DFT results

HSE06 predicts that Bi1 K3 O6 Y2 (space group No. 12) has a calculated Eg^dir of 4.30 eV, a calculated band gap in the presence of spin-orbit coupling of 3.86 eV and a calculated spin-orbit-corrected direct band-gap energy of 3.86 eV.

r2SCAN shifted to the HSE06 gap predicts that Al1 O6 Tb1 Te1 (space group No. 149) has a long-wavelength refractive index of 1.83, an ε∞ of 3.35, a real refractive index (589 nm) of 1.85, a zero-frequency electronic birefringence Δn(0) of 0.030, an optical birefringence at 589 nm of 0.032 and an Abbe's number of 53.

r2SCAN predicts that Dy1 Ga4 Ti2 (space group No. 139) has a cell volume per atom of 17.6 Å³/atom.

PBEsol predicts that K1 Nb1 O2 (space group No. 160) has a directional harmonic mean hole mass ⟨1/mh*⟩⁻¹ of 0.534 mₑ, a Hill-averaged shear modulus GH of 90.50 GPa, a Young's modulus E in the Hill approximation of 226.0 GPa, a C11 of 324.7 GPa and a C12 of 99.75 GPa.

PBEsol gives MgTa2Pt4Zn (space group R-3m) a lowest optical-branch frequency at the BZ center (negative for an imaginary mode) of -38.27 cm⁻¹.

r2SCAN gives the (310) surface plane of Ba1 Pd4 Sb4 (space group No. 87) a work function Φ of 3.91 eV.

r2SCAN predicts that germanium telluride (space group No. 194) has a C13 of 36.89 GPa, a C33 of 98.61 GPa, a C44 of 46.30 GPa, a polycrystalline Poisson's ratio ν (Hill average) of 0.242, a polycrystalline longitudinal sound velocity of 3.846 km/s and a vt (polycrystal) of 2.243 km/s. In the lab, GeTe (R3m) shows a Poisson's ratio of 0.27 (resonant ultrasound spectroscopy at room temperature), a longitudinal speed of sound of 3.3 km/s (polycrystal, resonant ultrasound spectroscopy) and a transverse speed of sound of 1.74 km/s (polycrystal, 300 K, resonant ultrasound).

r2SCAN+U+rVV10 gives a neutral O vacancy defect in C₃H₉F₆N₃O₂V₂ (space group No. 17) (O-rich conditions) an E_f of 3.64 eV.

SOGGA gives TlGaAl3As5 (space group Imm2) a directional harmonic mean hole mass ⟨1/mh*⟩⁻¹ of 0.107 mₑ.

r2SCAN+rVV10 gives tetragonal BaTiO₃(110)/rhombohedral Bi₂Se₃(0001) a separation work of 0.298 J m⁻², a shortest distance across the interface of 2.76 Å and a dipole-induced potential shift at the interface of -0.0914 eV.

r2SCAN gives Ag1 Al1 Ta2 (space group No. 139) a heat of formation of 0.03 eV atom⁻¹.

rVV10 gives tantalum pentachloride (space group No. 12) a heat of formation of -1.55 eV atom⁻¹. When it is measured, the formation enthalpy is -859 kJ/mol (monoclinic, 298 K).